DFT results

Formula, Symmetry, Case, Theory, Remark, Mean atomic volume [A^3/atom], experimental value
AlNi, "Pmmn, no. 59", -, r²SCAN, -, 12, AlNi (Pm-3m): volume = 11.96 Å³/atom (diffraction)
Ac2O6Tc, "P2_1/c, no. 14", -, r²SCAN, -, 16, -
F30O6S7, "R-3, no. 148", -, rVV10, -, 12, -
O5PdRaSr2, "Immm, no. 71", uniaxial strain ε = +1.6% along [010], GGA-PBEsol, -, 15, -
La8RuZn2, "C2/m, no. 12", -, r²SCAN, -, 31, -
Sr2Mo3O5, I4/mmm, -, r²SCAN, -, 14, -
NaTl2ScF6, Fm-3m, -, r²SCAN, -, 16, -
Nb3SeTe5, "Cm, no. 8", -, r²SCAN+D3(BJ)-ATM, -, 27, -
Ba2Au2Al6Ge3, I4mm, -, r²SCAN, -, 22, -
IrSiZr, "Pnma, no. 62", -, r²SCAN, -, 16, -
ilmenite-type CuO3V, "R-3, no. 148", -, PBE0, -, 10, -
CuPd2Sn, "I4/mmm, no. 139", -, r²SCAN+SOC, -, 15, -
Zr2Ni2P3, C2/m, -, r²SCAN, -, 15, -
F4Si, "I-43m, no. 217", -, vdW-DF3-opt2, -, 15, volume = 15.83 Å³/atom (diffraction)
Ca3LaZn4, "P4/mmm, no. 123", -, r²SCAN, -, 25, -
GeIn2S4, "C2/m, no. 12", -, GGA-PBEsol, -, 22, -
AgAuI4Zn, "I-4, no. 82", -, r²SCAN, -, 36, -
F6GePd, "R-3m, no. 166", -, GGA-PBEsol, doubtful, 17, -
AsNb3Te3, "P6_3/m, no. 176", -, r²SCAN, -, 24, -
Ta1.5Nb0.5GaC, "P6_3/mmc, no. 194", substitutionally disordered alloy, r²SCAN, -, 14, -
Ir3Sn4, R-3m, -, PET-OMAD-S (machine-learned potential), -, 20, -
Ni4Sb3Te5, "R3, no. 146", -, r²SCAN, -, 21, -
Ca8Co, "Fm-3m, no. 225", uniaxial strain ε = +1.5% along [110], HSE12s, -, 40, -
GdVO4, I41/a, -, r²SCAN, -, 12, "GdVO4 (I41/amd): volume = 13.86 Å³/atom (293 K, diffraction)"
GeIrPtSi, "Pmc2_1, no. 26", -, GGA-PBEsol, -, 15, -
Ca3F7, "C2/m, no. 12", -, r²SCAN, -, 13, -
C40 Si2Ti, "P6_222, no. 180", uniaxial strain ε = +1% along [1-100], GGA-PBEsol, -, 14, unstrained Si2Ti (Fddd): volume = 14.14 Å³/atom (diffraction)
HfS8Si3, "C2/m, no. 12", -, SevenNet-l3i5 (machine-learned potential), -, 19, -
B2Bi2O7Zn, "Pba2, no. 32", -, r²SCAN, -, 12, "volume = 12.13 Å³/atom (293 K, diffraction)"
Ge3Hg4S4Si, "Cm, no. 8", -, GGA-PBEsol, doubtful, 22, -
rhombohedral Ba2BiO6Ta, -, external pressure of 2 GPa, PET-OMAD-S (machine-learned potential), -, 15, -
Au2CuGa, "Fm-3m, no. 225", -, GGA-PBEsol, -, 15, -